1. TcPt3O6 in Cmmm, #65, ε_biax = +1.5% in the (010) plane: r2SCAN+SOC volume 11.5 Å³/atom
2. IrAlF6 in R-3, #148: r²SCAN volume 11.3 Å³/atom
3. CoInAl4 in Pmma: r²SCAN volume 16.4 Å³/atom
4. Ti4ZnC2S in P-6m2, #187: r²SCAN volume 13.1 Å³/atom
5. Hf4NbC4 in I4/m, #87, ε_biax = -1% in the (001) plane: GGA-PBEsol volume 13.0 Å³/atom
6. Ba2TaVO6 in I4/mmm, #139: r2SCAN+U volume 13.3 Å³/atom
7. Sr2CaCd2Sb2F4 in I4/mmm, #139: r2SCAN+rVV10 volume 20.6 Å³/atom
8. TiPdCuIn in F-43m, #216: r²SCAN volume 15.7 Å³/atom
9. LaCo2Al9 in P6/mmm, #191: r²SCAN volume 18.5 Å³/atom
10. Y2Ir2Zn3 in C2/m: r²SCAN volume 18.5 Å³/atom
11. Cs2TlGdF6 in Fm-3m: r²SCAN volume 23.0 Å³/atom
12. RhPS in Pca21, #29: r²SCAN volume 15.2 Å³/atom
13. Ti4N3 in I4/mmm, #139: r²SCAN volume 10.8 Å³/atom
14. TlFeTiS3 in P-1, #2: r²SCAN volume 21.2 Å³/atom
15. NbPtAl2 in P4/mmm, -1.5% uniaxial strain along [001]: SCAN (remark: doubtful: it relaxed to a cell whose proportions differ from the given one's by over 8%) volume 15.2 Å³/atom
16. C2H6Cl5SeTa in Cmc21, #36, ε_biax = -1% in the (001) plane: PET-OMat-S+D3(BJ) (machine-learned potential) volume 17.1 Å³/atom
17. Bi2O2Se in I4/mmm: HSE volume 18.4 Å³/atom; vs expt.: volume 18.49 Å³/atom (diffraction)
18. C6H4BCl3N2Se in C2/m, #12, pressure: 3 GPa: r2SCAN+rVV10 volume 12.2 Å³/atom; vs expt.: C6H4BCl3N2Se (C2/m) at ambient pressure: volume 14.43 Å³/atom (296 K, diffraction)
19. Mg3PdAl3SnGe in P-6, #174: GGA-PBEsol volume 18.6 Å³/atom
20. ScAlO3 in R-3: r²SCAN volume 10.0 Å³/atom; vs expt.: ScAlO3 (Pnma): volume 9.30 Å³/atom (293 K, diffraction)
21. Y2Ir7B3 in P6/mmm, #191: r²SCAN volume 14.4 Å³/atom
22. VRh in P2/m, #10: PET-OMat-S (machine-learned potential) volume 13.7 Å³/atom; vs expt.: VRh (P4/mmm): volume 13.58 Å³/atom (diffraction)
23. Cd3Hg3S2Te4 in P3m1, #156: LDA volume 29.4 Å³/atom
24. Rh5Pt4 in I4/mmm: r²SCAN volume 14.4 Å³/atom